Computed values

DFT-HSE06 predicts that Na2Cu8Se5 (I4/mmm) has a theoretical minimum direct band gap of 0.34 eV, a ρ_calc of 5.98 g/cc and an E_compound − E_competing phases of 34 meV/atom.
perturbation theory (r2SCAN) gives trigonal InSi₂SCl (P3m1) (temperature: 300, bands: hse06, carriers: electrons, doping: 19) an electronic contribution to the dielectric constant as entered in AMSET of 6.1.
CHGNet 0.3.0 (machine-learned potential) predicts that rhombohedral Al₄C₃ (R3̄m) (ε_biax = -1.5% in the (0001) plane) has a lowest optical phonon frequency at Γ (imaginary shown as negative) of 131.2 cm-1.
DFT-PBE predicts that monoclinic ordered GeS₀.₇₅Se₁.₂₅ (C2) has an average volume per atom of 27.9 A^3/atom.
r2SCAN+U gives Na2NiPdF6 (R3) a ρ_calc of 4.27 g/cc and an E_compound − E_competing phases of 22 meV/atom.
phonons alone in r2SCAN, at 300 K gives cubic YNiH₃ (Pm3̄m) an electron λ_mfp (300 K, r2SCAN) of 7.8 nm.
DFT-r2SCAN gives orthorhombic Pd₃Ag₅Cd₈ (Pmm2) a formation energy from the elements of -0.21 eV/atom.
the Hubbard-I limit (on PBEsol, with multiplets scaled to measurement) predicts that orthorhombic TmScTeS₂ (Pmmn) has a valence of the f ion in the Hubbard-I limit of 3 and a valence-band-to-f charge-transfer energy in the Hubbard-I approximation of 3.0 eV.
DFT-PBEsol gives In2BP2As (I-4m2) an average volume per atom of 20.8 A^3/atom.
r2SCAN+rVV10 gives rhombohedral Li₄CdP₂ (R3m) a ρ_calc of 3.12 g/cc, an E_compound − E_competing phases of 7 meV/atom and a cohesion energy of 2.81 eV/atom.
PET-OMAD-S (machine-learned potential) gives LaHg2 (P6/mmm) (remark: without LO-TO splitting) a top zone-centre optical mode of 108 cm-1.
DFT-PBEsol gives GaP a bulk modulus B_0 of 85 GPa. As measured, GaP (F-43m) has a bulk modulus of 89.8 GPa (adiabatic, ultrasonic).